DFT results

Na3HfV2Se6 (#12)
functional: r²SCAN
E_hull: 0.0 meV per atom
atomisation energy per atom: 4.18 eV/atom
D_calc: 5.26 g cm⁻³
E_form (SOC): -1.337 eV/atom

Sc0.5Ru0.5Al (#221), disordered solid solution
functional: r²SCAN
remark: The cell didn't keep the structure that is given, since its atoms moved up to 1.5 Å from their sites and it was strained by 7%, so its values are those of a distorted form
cell volume per atom: 16 A^3/atom

a-O0.5714In0.1429Ga0.1429Zn0.1429, Ru dopant on an In site, site average
functional: HSE
remark: this method failed its lab check; a learned potential made the glass
effective on-site correlation energy U at charge +2: 1.10 eV
effective on-site correlation energy U at charge +1: 1.01 eV
effective on-site correlation energy U at charge 0: 1.34 eV

SrMgSn (#62)
functional: r²SCAN
cell volume per atom: 30 A^3/atom
measured: volume = 29.35 Å³/atom (diffraction)

SrGaGe (#194)
functional: r²SCAN
root-mean-square displacement of Sr along one axis at 0 K: 0.044 Å
root-mean-square displacement of Ga along one axis at 0 K: 0.048 Å
root-mean-square displacement of Ge along one axis at 0 K: 0.044 Å

AgSeO3 (C2/m)
functional: r²SCAN+rVV10 and HSE06
maximum polar LO phonon wavenumber: 821 cm⁻¹

La2AuP2O (#12), hole-type charge carriers
functional: HSE06 + spin-orbit coupling
300 K Seebeck coefficient when doped to 1e+18 carriers per cubic centimeter: 232 μV/K
300 K Seebeck coefficient when doped to 1e+19 carriers per cubic centimeter: 243 μV/K
300 K Seebeck coefficient when doped to 1e+20 carriers per cubic centimeter: 85 μV/K

ZnGa2STe2Se (#1), ε_biax = +0.8% in the (100) plane
functional: GGA-PBEsol
remark: doubtful
average high-frequency dielectric constant: 9.157
directionally averaged long-wavelength refractive index: 3.026